First-principles data

r2SCAN+U run on FeAl(PO4)2 (C2, no. 5) finished: shear modulus = 21 GPa, Young's modulus = 38 GPa
HISS run on TaCo4Ga3(100) slab (I4/mmm, no. 139), 6.1 Å thick film (remark: doubtful) finished: work function = 4.40 eV
r2SCAN, for the best-conducting or the mean polarisation run on HfZr2Ge2 (P4/mbm, no. 127) (remark: above a zero of ε1 at 1.13 eV that is too damped to count) finished: energy of the lowest plasmon for the best-conducting or the mean polarisation = 18.05 eV
r2SCAN run on BeB2S4 (I-4), (103) surface (remark: may be polar) finished: surface energy = 0.55 J/m2
r2SCAN run on Na5Ca4(AsO4)4F (I-4, no. 82) finished: mean linear thermal expansion at 300 K in the full quasi-harmonic approximation by r2SCAN = 20.8 10⁻⁶/K, share of the positive part of the expansion at 300 K that modes with a negative Grüneisen parameter cancel, by r2SCAN = 0.00 %, mismatch between 17 × 10⁻⁶/K and the mean linear thermal expansion at 300 K by r2SCAN = 1.5 10⁻⁶/K
PBEsol run on SrIn5Pd2 (Immm, no. 71) finished: computed band gap = 0.00 eV
r2SCAN+rVV10 with HSE06 band edges run on HgCd4Se5 (P3m1, no. 156), Cd vacancy, 1b site (1/3, 2/3, 0.1) finished: transition level above valence band (+2/0) = 0.42 eV, transition level below conduction band (+2/0) = 0.52 eV, transition level above valence band (0/-2) = 0.68 eV, transition level below conduction band (0/-2) = 0.26 eV
a fit to the RPA's screening (on r2SCAN's bands) run on Ga2SiTe (I-42d, no. 122) finished: inverse range of the screening = 1.17 Å⁻¹
TM run on HfZrTi2Nb4Ge4 (Amm2, no. 38), pressure: 16 GPa finished: density of states within about 0.4 eV of the Fermi level = 0.497 states/eV per atom
r2SCAN + spin-orbit coupling run on MgCd7Te8 (F-43m, no. 216) finished: undoped conductivity over relaxation time (600 K) = 4.9e-05 ×10¹⁸ per Ω m s, undoped conductivity over relaxation time (900 K) = 0.0037 ×10¹⁸ per Ω m s
r2SCAN+rVV10 run on CsAcSiSe4 (P2_1/m, no. 11) finished: energy above hull = 0.0 meV/atom, cohesive energy = 4.45 eV/atom, density = 5.21 g/cm³, formation energy with spin-orbit coupling = -1.556 eV/atom
r2SCAN run on FeNi9Ga2 (P4/mmm, no. 123) finished: volume = 11.0 Å³/atom
PET-MAD-S 1.6 (machine-learned potential) run on RhPd2In3 (P4/mmm) finished: shear modulus (Hill average) = 31.82 GPa, Young's modulus (Hill average) = 87.77 GPa, elastic constant C11 = 139.9 GPa, elastic constant C12 = 108.9 GPa, elastic constant C13 = 115.1 GPa, elastic constant C33 = 131.7 GPa
r2SCAN run on Pd8Ga2Te (C2/m, no. 12) finished: shear modulus = 31.8 GPa, Young's modulus = 88.4 GPa, Poisson ratio = 0.39, density = 10.7 g/cm³, hydrostatic bulk modulus = 125 GPa, universal anisotropy index = 1.6
PBEsol run on fluorite-type stannic oxide (remark: doubtful: the gap is so narrow that the bands may be crossed or inverted) finished: computed band gap = 0.10 eV [measured: SnO2 (P42/mnm): band gap = 3.6 eV (300 K, optical)]
PBEsol run on InGa3Se4, neutral Ga vacancy (site 1 of 3) in a sheet, cell size N_atoms = 32 (remark: doubtful) finished: work function = 5.67 eV
r2SCAN run on BiTiNbO6 (P1, no. 1) finished: energy above hull = 10 meV/atom, cohesive energy = 6.02 eV/atom, density = 6.12 g/cm³, formation energy with spin-orbit coupling = -2.577 eV/atom
r2SCAN run on Ti3Ni4Zn (R-3m) finished: plasma energy = 3.2 eV, root mean square Fermi speed = 0.26 ×10⁶ m/s, coupling weighted logarithmic mean phonon energy = 10 meV, coupling weighted root mean square phonon energy = 14 meV, lambda times mean square phonon energy = 170 meV², phonon energy below which half of lambda lies = 10 meV
HSE06 + spin-orbit coupling run on thortveitite-type magnesium diphosphate, n-type conduction finished: Seebeck coefficient at 600 K (doping 1e+18 per cm³) = -486 μV/K, Seebeck coefficient at 600 K (doping 1e+19 per cm³) = -290 μV/K, Seebeck coefficient at 600 K (doping 1e+20 per cm³) = -118 μV/K
r2SCAN run on Zn4Ge5As6Te(111) slab (F-43m, no. 216) finished: surface energy = 0.63 J/m2
r2SCAN run on CaAu2In3 (Pmc2_1, no. 26) finished: field gradient Vzz (Ca) = 1.19 ×10²¹ V/m², field gradient's asymmetry (Ca) = 0.12, quadrupole coupling size (Ca) = 1.17 MHz, highest NQR line (Ca) = 0.251 MHz
HSE06 + spin-orbit coupling run on BaSrO2 (R-3m, no. 166), n-type conduction finished: Seebeck coefficient at 900 K (doping 1e+18 per cm³) = -659 μV/K, Seebeck coefficient at 900 K (doping 1e+19 per cm³) = -461 μV/K, Seebeck coefficient at 900 K (doping 1e+20 per cm³) = -267 μV/K, Seebeck coefficient at 900 K (doping 1e+21 per cm³) = -101 μV/K
HSE06 run on Be2SnPbAs4 (I-4, no. 82), pressure: 3 GPa finished: computed band gap = 0.55 eV
vdW-DF-cx run on AlB4N5 (I-4m2, no. 119) finished: electron effective mass = 0.50 m_e
r2SCAN run on Fr2In2(Te4O10)(TeO3)2 (P-1, no. 2) finished: energy above hull = 0.0 meV/atom, density = 5.78 g/cm³, formation energy with spin-orbit coupling = -1.368 eV/atom
r2SCAN+rVV10 run on TlIn3Te3 (Pnnm, no. 58) finished: shear modulus = 17 GPa, Young's modulus = 44 GPa
the study of a defect (r2SCAN+rVV10, against HSE06's band edges) run on Ag2HgGeTe2Se2 (C2, no. 5), Zn in an interstitial position finished: defect's formation energy in mid-gap, under the growth that favours it = 1.21 eV, interstitial's formation energy in mid-gap, from its element = -0.02 eV
r2SCAN+rVV10 with HSE06 band edges run on cubic BaF2(111) grown on orthorhombic Ag2O3(110) finished: valence offset (film less substrate) = -1.84 eV, conduction offset (film less substrate) = 5.30 eV
N12 run on Zr4FeGa(110) slab (P4/mcc, no. 124), 13.7 Å thick film finished: density of states within about 0.2 eV of the Fermi level = 1.105 states/eV per atom
r2SCAN+U run on K2FeGeO4 (I-4) finished: energy above hull = 0.0 meV/atom, density = 3.70 g/cm³
PBEsol run on Cu3IrZn8 (Pm-3m, no. 221) finished: lowest optical phonon at the zone centre (negative if imaginary) = 54.60 cm⁻¹
r2SCAN run on NaGdRe4O16·4H2O (P-4n2, no. 118) (remark: without LO-TO splitting) finished: highest zone-center phonon = 3622 cm-1